Computed values

Formula, Space group, System, Method, Calculated Eg [eV], expt.
CuBS2, I-42d, +2% biaxial strain in the (110) plane, MS-PBEl, 2.05, "CuBS2 (I-42d): optical gap = 3.61 eV (at an unstated temperature, by diffuse reflectance, on a powder)"
BaCoS2, P-1, -, r2SCAN, 0.40, -
CsPb2BiBr8, P2/m, -, HSE06, 2.90, -
In5N4P, R3m, "-2.25% uniaxial strain along [0001], other dimensions held", r2SCAN, 0.00, -
P2Se5, P2_1/c, on the r2SCAN+rVV10 structure, G0W0@r2SCAN, 2.31, -
Ca2LuSbO6, C2/m, -, PBE0, 6.20, -
ZrAuZn4, P6/mmm, -, HSE06, 0.00, -
Sc6Si2TeSe3, C2/m, -, r2SCAN, 0.00, -
ThO2, Fm-3m, -, r2SCAN, 4.91, "band gap = 5.4 eV (fluorite (cubic), single crystal, spectroscopic ellipsometry)"
SnGe2Se3, P2_1/m, -, HSE06, 0.45, -
SrMgPt, P4/nmm, -, r2SCAN, 0.00, -
CsSe3, P-1, +2.4% uniaxial strain along [001], HSE06, 1.78, -
Y4US7, Cm, -, HSE06, 0.00, -
CuSe, I4/m, -, vdW-DF-cx, 0.00, -
NbCoSn, F-43m, -, HSE06, 1.44, -
Pd5Ge, R32, on the lattice of Pd5Sn, PBEsol+DMFT, 0.00, -
AlAsO4, Cmcm, -, PBEsol+D3(BJ), 3.07, -
KAg2PtF8, P-1, -, HSE06, 1.32, -
K2Cd2Si2O7, P-31m, -, r2SCAN, 3.35, -
Ba3InS4Cl, I4/mcm, on the r2SCAN+rVV10 structure, G0W0@PBE, 4.28, -
CsTl2MoBr8, P2/m, -, HSE06, 0.45, -
C11H16Cl3N3OV, P2_1, -, HSE06, 4.14, -
KNa2SbBr6, R3, -, HSE06, 3.99, -
BaPdZnAs2, I-4m2, -, MS-B86bl, 0.00, -